Calculated properties

r2SCAN+SOC run on AsCd2P3Sn2 (No. 5) (remark: The undoped crystal's own electrons and holes change the coefficient by 10 μV/K or more up to 10¹⁸ per cm³ at 900 K, and the second set's often at heavier doping and lower temperature too. Those values hang on the gap, and on giving electrons and holes the same relaxation time. r2SCAN usually makes a gap too narrow. HSE06 gives these bands a gap of 0.99 eV) finished: undoped carriers of each sign (600 K) = 1.9e+16 per cm³, undoped carriers of each sign (900 K) = 3.2e+17 per cm³
HSE06 hybrid DFT run on Mn4C (Pm-3m), neutral Mn vacancy (12-fold site), 40-atom cell, C-rich (remark: doubtful: it includes the strain energy of another functional's geometry) finished: defect formation energy = 1.05 eV
HISS run on CPb3 (No. 156) finished: density of states within about 0.4 eV of the Fermi level = 0.309 states/eV per atom
r2SCAN meta-GGA run on NbTaW2 (No. 225) finished: volume = 16.8 Å³ per atom
r2SCAN+rVV10 run on Na (111) on top of Zr3Al3C5 (0001) finished: work of separation = 1.21 J/m², shortest distance across = 2.74 Å, contact potential = -1.82 eV
r2SCAN+rVV10 run on Cs3K7Sn4Te17Zn4 (No. 160) finished: bulk modulus = 18 GPa
DFT (PBEsol) run on C4CrTi3 (No. 166), substitutional scandium impurity at the titanium site (Sc_Ti) (site 2 of 2), 1 in 12 finished: lattice constant a = 2.998 Å, lattice constant c = 29.38 Å, mean distance from the doped site to its 6 nearest neighbours = 2.197 Å, change in volume per atom = 1.295 %
r2SCAN+rVV10 run on CoRu2S6 (No. 61) (remark: the magnetic order is undecided) finished: size of the spin polarisation at Fermi level = 99 %
r2SCAN+rVV10 with HSE06 band edges run on CdPSbSn (No. 9), substitutional niobium impurity at the tin site (Nb_Sn), in the growth that favours it most finished: formation energy with Fermi level at valence band top (charge +1) = 2.52 eV, formation energy with Fermi level at valence band top (charge 0) = 2.64 eV, formation energy with Fermi level at valence band top (charge -1) = 3.28 eV, formation energy with Fermi level at valence band top (charge -2) = 4.71 eV
r2SCAN meta-GGA run on AlPb3Zr5 (No. 193), (10-10) slab, Pb-terminated, with Zr beneath finished: surface energy = 1.26 J/m²
r2SCAN meta-GGA run on MnAu14Zn (Amm2) finished: sizes of spin moments (with spin-orbit coupling, Mn) = 4.29 μB
HSE06 hybrid DFT run on InS (Pnnm), +1.5% uniaxial strain along [100] finished: computed band gap = 2.63 eV [experiment: unstrained InS (Pnnm): band gap = 1.9 eV (single crystal, 300 K, optical measurements)]
r2SCAN meta-GGA run on Al6Ga12Mg (No. 166) finished: field gradient Vzz (Mg) = -2.37 ×10²¹ V/m², field gradient's asymmetry (Mg) = 0.00, quadrupole coupling size (Mg) = 11.4 MHz, highest NQR line (Mg) = 3.42 MHz, field gradient Vzz (Al) = 0.69 ×10²¹ V/m², field gradient's asymmetry (Al) = 0.46
r2SCAN meta-GGA run on IrMo2Pd (No. 25) finished: wavelength (dip in reflectance) = 740 nm, reflectance (dip in reflectance) = 57 %
DFT (PBEsol) run on CdPb4S2Se3 (No. 44) (remark: doubtful) finished: hole mass (harmonic mean over directions) = 0.667 m_e
r2SCAN meta-GGA run on BiPdS (No. 198) finished: energy of formation = -0.40 eV per atom
r2SCAN+rVV10 run on InC2 (Immm) finished: computed band gap = 0.00 eV
DD-RSH-CAM run on AgCsO (No. 139), hydrogen at an interstitial site (H_i) finished: transition level above valence band (+1/0) = 3.48 eV, transition level below conduction band (+1/0) = 0.83 eV, transition level above valence band (0/-1) = 3.80 eV, transition level below conduction band (0/-1) = 0.51 eV
the study of doping limits (r2SCAN, against HSE06's band edges) run on yttrium indium oxide (No. 148) finished: n-type doping limit below the conduction-band bottom = 0.21 eV, p-type doping limit above the valence-band top = 0.93 eV
HSE06 hybrid DFT run on amorphous Al50N50, electrons trapped by the film itself, mean over sites (remark: this method missed its lab check in oxides; a learned potential made the glass; often inside a band) finished: vertical level above valence band (charge -1 to -2) = 4.32 eV, vertical level below conduction band (charge -1 to -2) = -0.82 eV
HSE06 hybrid DFT run on F6IrSr (No. 148) finished: electronic permittivity = 2.26, refractive index = 1.50, birefringence = 0.021, reflectance below the gap = 0.040, electronic polarisability = 8.99 Å³ per formula unit
r2SCAN meta-GGA run on cubic double perovskite strontium magnesium tungstate finished: volume = 12.4 Å³ per atom
r2SCAN with HSE06 band edges run on Al2MgN4Si (No. 121), silicon vacancy (V_Si) (remark: further charges may be stable) finished: unpaired electrons (charge +4) = 0.00, unpaired electrons (charge +3) = 1, unpaired electrons (charge +2) = 0.00, unpaired electrons (charge -1) = 3, unpaired electrons (charge -2) = 2, unpaired electrons (charge -3) = 1
r2SCAN+rVV10 with HSE06 band edges run on Cs3Pr2PmS6 (C2/m), N on S's site, site 8j at 0.23 0.34 0.69, in the growth that favours it most (remark: further charges may be stable) finished: formation energy with Fermi level at valence band top (charge +3) = 0.19 eV, formation energy with Fermi level at valence band top (charge +2) = 0.12 eV, formation energy with Fermi level at valence band top (charge +1) = 1.15 eV, formation energy with Fermi level at valence band top (charge 0) = 2.25 eV, formation energy with Fermi level at valence band top (charge -1) = 3.22 eV
a fit to the RPA's screening (on r2SCAN's bands) run on chalcopyrite AgGaSe2 (I-42d) finished: inverse range of the screening = 1.21 Å⁻¹
HSE06 hybrid DFT run on BaCa3Cu2Rh6 (No. 160), -2.4% uniaxial strain along [0001] finished: density of states within about 0.4 eV of the Fermi level = 0.596 states/eV per atom, energy relative to the unstrained cell = 4.258 meV/atom, uniaxial stress, positive in tension = -3.235 GPa
AM05+U run on CsO2Tm (No. 166), on the lattice of RbTmO2 finished: density of states within about 0.2 eV of the Fermi level = 1.057 states/eV per atom, mean Fermi velocity = 0.635 10⁵ m/s, spin polarisation near the Fermi level = -100 %, largest spin moment on one atom = 1.833 μB
r2SCAN with HSE06 band edges run on B6HfO18Sr7 (No. 148), substitutional lanthanum impurity at the strontium site (La_Sr), site 3a at 0 0 0, in the growth that favours it most (remark: further charges may be stable) finished: formation energy with Fermi level in mid gap = -0.49 eV
r2SCAN meta-GGA run on nickel polonide (No. 194) finished: energy of formation = 0.04 eV per atom
r2SCAN meta-GGA run on LiV2B6 (P6/mmm) finished: energy of formation = -0.59 eV per atom
DFT (PBEsol) run on YCu3As2 (P-3m1), on the lattice of YCu3P2 finished: lowest optical phonon at the zone centre (negative if imaginary) = 114.2 cm⁻¹
r2SCAN+rVV10 run on AuSb4Y2 (No. 115) finished: volume = 26.2 Å³ per atom